First-principles data

r²SCAN gives Mn5Si3 (I4mm, No. 107) (remark: metallic, and in good metals electrons carry most of the heat) a Pugh ratio (K/G) of 1.39, a speed of sound (longitudinal) of 6.15 km/s, a shear-wave speed c_s of 3.73 km/s, a Debye sound velocity v_D of 4.12 km/s, a Debye temperature of 536 K and a minimum lattice thermal conductivity of 1.4 W/m·K.

r²SCAN gives LaHoS3 (P21/m) a Bader partial charge averaged over La sites of 1.93 e, a Bader partial charge averaged over Ho sites of 1.97 e and a Bader partial charge averaged over S sites of -1.30 e.

r²SCAN predicts that manganese(II) telluride (Cmc21, No. 36) (uniaxial [100] strain of +0.8%) has a highest phonon frequency at q = 0 for the cell used in the calculation of 196.6 cm^-1, a highest spin moment of any atom of 4.353 μ_B, an E_strained − E_unstrained of 0.240 meV atom⁻¹ and a σ_uniaxial (tensile > 0) of 0.291 GPa. In experiments on unstrained MnTe (P63/mmc), the ordered moment is 4.35 μB (single crystal, for Mn, single-crystal neutron diffraction at 90 K).

r²SCAN with HSE06 band edges predicts that Li on Zn's site in Cd3ZnS4 (P-43m) has a 300 K emission peak width (FWHM) for capture of a CBM electron by the 0 charge state of 0.46 eV.